1. HfNbC2 (P4/mmm): DFT (LDA) theoretical electronic band gap 0.00 eV
2. Mo1 O3 (I4mm): r2SCAN+D4 atomic volume 16.0 A^3/atom [expt.: Mo1 O3 (Pnma): volume 12.69 Å³/atom (diffraction)]